With r²SCAN, we obtain for Si substituting for Al in SrPt3Al2 (P6/mmm) (25% Si) (remark: doubtful) a density of states within about 0.4 eV of the Fermi energy of 0.296 states/eV per atom.
Calculations on an isolated sheet of Pb₄O₂SBr₂ (C2/m, #12) (1 layer) with rVV10 yield an electron effective mass m* of 0.34 m_e.
Calculations on TiPd₅Hg₂ (P4/mmm, #123) with GGA-PBEsol yield a magnetic moment of 0.00 μB per atom.
Calculations on CaBiInCl6 (P-31c) with r2SCAN+rVV10 yield an electron effective mass m* of 1.50 m_e.
With HSE, we obtain for Nᵢ in amorphous La–Si–O (18.2 at.% La, 18.2 at.% Si and 63.6 at.% O) (remark: this method failed its lab check; a learned potential made the glass) a standard deviation of the (+1/0) trap level above EV among sites of 0.46 eV, a standard deviation of the (0/-1) trap level above EV among sites of 0.47 eV, a standard deviation of the (-1/-2) trap level above EV among sites of 0.58 eV, a standard deviation of the (-2/-3) trap level above EV among sites of 0.59 eV, a standard deviation of the (+1/-1) trap level above EV among sites of 0.33 eV and a standard deviation of the (0/-2) trap level above EV among sites of 0.32 eV.
Calculations on the In₀.₁₂₅Al₀.₇₅Ga₀.₁₂₅As/In₀.₁₂₅Al₀.₁₂₅Ga₀.₇₅As₀.₀₆₂₅P₀.₉₃₇₅ heterojunction, pseudomorphic on GaAs(001) with HSE06 + spin-orbit coupling yield an Ec(second layer) - Ec(first layer) of -0.0786 eV, an Ev(first layer) - Ev(second layer) of 0.0249 eV, a computed energy gap of the first layer of 1.87 eV and a computed energy gap of the second layer of 1.81 eV.
Calculations on CsCdNpS3 (Cmcm) with r2SCAN+rVV10 yield an E_above_hull of 14 meV/atom, a crystal binding energy relative to isolated atoms of 4.25 eV per atom, a calculated density of 5.45 g/cm3 and a formation energy per atom including spin-orbit coupling of -1.508 eV per atom.
Calculations on Hf₅Co₄In (P4/mmm, #123) with r²SCAN yield a density of states at the Fermi level with spin-orbit coupling of 0.49 per eV per atom.
Calculations on Ru₂FeAl (Fm3̄m, #225) (+0.8% biaxial strain in the (110) plane) with TM (remark: not the ground state) yield a density of states within about 0.2 eV of the Fermi energy of 0.665 states/eV per atom, a mean carrier speed at the Fermi energy of 3.188 10⁵ m/s, a spin polarization P close to the Fermi level of 72.63 % and a maximum spin magnetic moment on a single atom of 2.692 μB.
Calculations on the (010) surface of MgZn3S4 (Cm) (9.6 Å film) with HSE yield a surface electron affinity (EA) of 3.03 eV.
With r²SCAN, we obtain for BiB₂S₄ (P4/nnc, #126) a computed smallest direct gap of 2.44 eV.
Calculations on Cr2GeO4F2 (Pnma) with r2SCAN+U yield an electron effective mass m* of 3.50 m_e.
With r2SCAN+U, we obtain for SmTiO3 (Pnma) an EFG Vzz (Ti) of 6.72 ×10²¹ V/m², a Ti-site field-gradient asymmetry parameter of 0.67, a modulus of the titanium nuclear quadrupole coupling e²Qq/h of 40.2 MHz and a highest pure quadrupole resonance frequency of titanium of 8.20 MHz.
With r²SCAN, we obtain for Hf₂Cu₂Sn (P4/mbm, #127) a CIELAB lightness of 76, a CIELAB a* (+ red, − green) of 3, a CIE b* of 1 and a C* of 3.
With r2SCAN+U, we obtain for InW₂O₂F₆ (Cm, #8) an O 2p electron count per atom (filled states) of 4.8, a centroid of the occupied O 2p PDOS (EF = 0) of -5.29 eV, a F 2p electron count per atom (filled states) of 5.5 and a centroid of the occupied F 2p PDOS (EF = 0) of -6.06 eV.
With r²SCAN, we obtain for CuFeCoSnGe (Pmma, #51) (spins parallel) a maximum spin magnetic moment on a single atom of 2.402 μB.
With r2SCAN with HSE06 band edges, we obtain for Alᵢ in ordered Ga₀.₅Al₀.₅N (I4̄2d, #122) (in the growth that favours it most) (remark: further charges may be stable) an E_form (EF at midgap) of 5.50 eV.
With r²SCAN, we obtain for Ag₂ZnSnS₄ (I4̄2m, #121) a highest phonon frequency at q = 0 for the cell used in the calculation of 337.6 cm⁻¹.
Calculations on V₂O₃ (Pbcn, #60) with r2SCAN+U yield a calculated density of 5.06 g/cm3. Experimentally, V2O3 (R-3c) has a density of 4.87 g/cm³ (293 K).
With SevenNet-0 (machine-learned potential), we obtain for LaScZn₄ (P6/mmm, #191) a shear modulus (VRH average) of 15.65 GPa, an E_VRH of 43.24 GPa, a C11 of 103.4 GPa, a C12 of 64.52 GPa, a C13 of 45.04 GPa and a C33 of 63.01 GPa.
With r²SCAN, we obtain for Ba2RhPdIn6 (Immm) a σ_abs/V for a small spherical nanoparticle in water at λ = 400–700 nm of 18 μm²/μm³ and a σ_abs/V for a small spherical nanoparticle in water at λ = 700–1350 nm of 3.8 μm²/μm³.
With HSE, we obtain for YTaO₂(TeO₃)₂ (Cmce, #64) a computed smallest direct gap of 4.33 eV, a computed fundamental gap including spin–orbit effects of 4.21 eV and a computed SOC-corrected minimum direct gap of 4.29 eV.
Calculations on LaFe₂Ga (P6₃/mmc, #194) with GGA-PBEsol yield a bulk elastic modulus of 98 GPa.
With r²SCAN, we obtain for Ca₄N₂HCl (R3̄m, #166) a ΔHf of -1.39 eV per atom.
With r²SCAN, we obtain for Mg₁₃Ir₃ (R3̄c, #167) an average volume per atom of 19.4 A^3/atom. Experiment gives Mg13Ir3 (R-3c) a volume of 19.68 Å³/atom (diffraction).
Calculations on F on S's site in CaGa2S4 (Fddd) (site 32h at 0.0 0.34 0.5, in the growth that favours it most) with r2SCAN with HSE06 band edges yield an E_f(q = +1, EF = E_VBM) of -0.34 eV, an E_f(q = 0, EF = E_VBM) of 2.28 eV and an E_f(q = -1, EF = E_VBM) of 4.50 eV.
With HSE, we obtain for Sn₄OSe₃ (Pmn2₁, #31) a computed electronic band gap of 0.88 eV.
Calculations on Sr₄Zn₃Ga (Pmm2, #25) with r²SCAN yield a computed electronic band gap of 0.00 eV.
Calculations on CaAcReO₆ (P312, #149) with r²SCAN yield an in-plane (ab) electron effective mass of 2.3 m_e and an electron effective mass along [001] of 1.1 m_e.
Calculations on CaLuGaO4 (Pnma) with a hybrid's calculation of manganese's light (HSE06 ΔSCF on r2SCAN+U's structure, scaled to measurement) yield a Mn²⁺ emission energy of 1.71 eV.
With r²SCAN, we obtain for a statistically disordered mixed crystal of Hf₀.₇₅Nb₀.₂₅O₂ (P2₁/c, #14) a mixing enthalpy of 17.7 meV/atom, an interaction parameter Ω of 0.283 eV per shared site, a calculated density of 9.16 g/cm3 and a relative volume deviation from Vegard's law of 0.6 %.
Calculations on O vacancy in Sr4CaO5 (I4/m) (site 2b at 0 0 0.5) with r2SCAN with HSE06 band edges (remark: further charges may be stable) yield an E(2+/1+) - E_VBM of 2.44 eV, an E_CBM - E(2+/1+) of 2.45 eV, an E(1+/0) - E_VBM of 4.01 eV and an E_CBM - E(1+/0) of 0.88 eV.